Computed values

[r²SCAN+rVV10] C2Li2MgO6 (space group P-1, #2): density = 2.60 g/cm³, energy above competing phases = 13 meV/atom, cohesive energy = 5.55 eV/atom
[GFN1-xTB (tight binding)] B3 AlP, +1.6% biaxial strain in the (110) plane: energy relative to the unstrained cell = 4.618 meV/atom, mean in-plane stress, positive in tension = 2.124 GPa
[HSE06 hybrid DFT] GaO6Sr2Ta (space group I4/m, #87): calculated least direct gap = 5.69 eV
[r²SCAN+rVV10] nitronium nitrate (N2O5): net moment = 0.00 μB/atom
[HSE06 hybrid DFT] AlNaP4Sn2 (space group I-4, #82): calculated band gap = 1.46 eV
[r2SCAN meta-GGA] double perovskite CaO6Sr2U: calculated band gap = 2.47 eV
[PET-OMAD, anharmonic (SCPH), at 300 K (on a structure that the potential relaxed and DFT didn't)] CsI3Sn (space group Pm-3m, #221), temperature: 300: volume at 300 K by SCPH in a learned potential = 47.36 Å³ per atom; vs experimental value: CsI3Sn (Pnma): volume = 43.59 Å³/atom (300 K, diffraction)
[PET-OMAD-S (machine-learned potential)] Ca2N (space group R-3m): lowest optical phonon at the zone centre (negative if imaginary) = 178.5 cm⁻¹